Simulation summary

Calculations on PbBiO2Cl (space group Cmcm) with HSE06 yield a theoretical minimum direct energy gap of 3.17 eV, a density of 8.08 g/cc and a formation energy ΔEcp relative to the most competing phases of -51 meV atom⁻¹. When it is measured, the optical gap is 2.45 eV (at an unstated temperature, by diffuse reflectance, on a powder) and the density is 8.16 g/cm³ (perite).